First-principles data

* terbium tantalate (C2/c): r2SCAN mean on-site interatomic force constant (IFC) for Tb 226 N/m, mean on-site interatomic force constant (IFC) for Ta 623 N/m, mean on-site interatomic force constant (IFC) for O 235 N/m
* TaZr2CN2 (Imm2): PBEsol min. optical phonon freq. at Γ (imag. as negative) 138.3 cm-1
* NaInSeS (I212121): r2SCAN+rVV10 energy above the convex hull 57 meV per atom, cohesive energy 3.40 eV atom⁻¹, D_calc 3.77 g/cc
* KAu2 (Imma): HSE06 min. optical phonon freq. at Γ (imag. as negative) 39.13 cm-1
* NbRuSi (P-6m2), +3% biaxial strain in the (10-10) plane, other dimensions held: BLYP near-Fermi-level density of states (DOS, window half-width ≈ 0.2 eV) 0.649 states/eV per atom, Fermi velocity averaged over the Fermi surface 4.445 10⁵ m/s, strain energy 33.86 meV per atom, average in-plane stress (σxx + σyy)/2 (tensile > 0) 10.71 GPa
* Rb3Mn2Cl4F3 (Imm2): r2SCAN+U ΔHf -2.4 eV atom⁻¹
* bcc cobalt: r2SCAN mean atomic volume 11 Å^3/atom; vs measured: Co (Fm-3m): volume = 11.13 Å³/atom (diffraction)
* Ta2SnB (P63/mmc): r2SCAN ρλ along the worst axis 22.8 ×10⁻¹⁶ Ω m²
* TbFeGe2 (P21/m): r2SCAN orbital-resolved DOS at EF for Tb 5d (eV⁻¹ per Tb atom) 0.49, orbital-resolved DOS at EF for Fe 3d (eV⁻¹ per Fe atom) 0.83, orbital-resolved DOS at EF for Ge 4s (eV⁻¹ per Ge atom) 0.033, orbital-resolved DOS at EF for Ge 4p (eV⁻¹ per Ge atom) 0.21
* ZrTiSn (I4/mmm): r2SCAN mean atoms-in-molecules (AIM) basin volume for Zr 17.8 Å^3, mean atoms-in-molecules (AIM) basin volume for Ti 14.7 Å^3, mean atoms-in-molecules (AIM) basin volume for Sn 30.8 Å^3
* nickel phosphorus triselenide (R-3), ultrathin sheet, 1 layer: optB88-vdW (remark: not the ground state) net magnetic moment μ 0.3 μB per atom
* Cs2Rb2ZnP2 (R-3m): r2SCAN+rVV10 energy above the convex hull 2 meV per atom, cohesive energy 2.22 eV atom⁻¹, D_calc 3.36 g/cc
* Heusler Co2TiSn: r2SCAN tin 5p occupation number per atom 3.3, band center ε_5p − EF of occupied Sn states -4.08 eV
* TlAg2CoF8 (P2/m): r2SCAN+U shifted to the HSE06 gap calculated energy difference ΔE (absorption onset minus band gap) 0.01 eV, direct-transition absorption onset at α = 10 × 10⁴ cm⁻¹ 2.28 eV, optical absorption coefficient for vertical transitions at a wavelength of 589 nm 0.00 per μm, ideal PCE at 0.5 μm absorber thickness (direct transitions only) 16.8 %
* film of Mo2B(001) on YScO3(001), coincidence cell 2: r2SCAN+rVV10 (remark: this method failed a lab check: work of separation) ideal work of separation (W_sep) 2.30 J m⁻²
* VMn (Pm-3m): r2SCAN compression modulus 89 GPa
* Li3NpBr8 (C2/m): r2SCAN+rVV10 effective mass of holes at 8° to the ab-plane normal 3.7 m₀, hole mass along the b-axis 4.8 m₀, mh* (8° from a) 8.4 m₀
* Ca2ZnSnO5 (Cmc21), at 600 K: r2SCAN median heat-carrier speed in the least thermally conductive direction 1.9 km/s, κ-weighted median phonon lifetime for transport along the least conductive direction 2.4 ps
* C2H8NNaO6P2 (P-1), electron carriers: r2SCAN + spin-orbit coupling max. power factor/τ (T = 300 K) 3.7 ×10¹⁰ W/(m K² s), max. power factor/τ (T = 600 K) 11 ×10¹⁰ W/(m K² s), max. power factor/τ (T = 900 K) 18 ×10¹⁰ W/(m K² s)
* Ba2SiS4 (P21/m): r2SCAN+rVV10 shifted to the HSE06 gap direct-transition absorption onset at α = 1 × 10⁴ cm⁻¹ 4.42 eV, calculated energy difference ΔE (absorption onset minus band gap) 0.30 eV, direct-transition absorption onset at α = 10 × 10⁴ cm⁻¹ 4.76 eV, optical absorption coefficient for vertical transitions at a wavelength of 589 nm 0.00 per μm, ideal PCE at 0.5 μm absorber thickness (direct transitions only) 0.0 %
* titanium oxybromide(001) surface (Pmmn), outermost layer Br, subsurface Ti: r2SCAN+U+rVV10 energy per unit area to cleave the crystal 15.6 meV Å⁻², mean of the two principal surface stresses (tension positive) 0.0 N/m
* Ti3MnCo4 (R-3m): r2SCAN (remark: metallic, and in good metals electrons carry most of the heat) B/G 1.68, vl 6.51 km/s, transverse elastic wave velocity vt 3.75 km/s, average sound speed v_avg 4.16 km/s, Debye characteristic temperature 528 K, κ_min 1.4 W m⁻¹ K⁻¹
* TlHgSbS3 (P21/m): r2SCAN+rVV10 calculated energy band gap 1.1 eV
* Cs2SnAs2S6 (P-3m1): r2SCAN+rVV10 energy above the convex hull 0.0 meV per atom, cohesive energy 3.46 eV atom⁻¹, D_calc 3.89 g/cc, spin-orbit-corrected formation energy per atom -0.771 eV atom⁻¹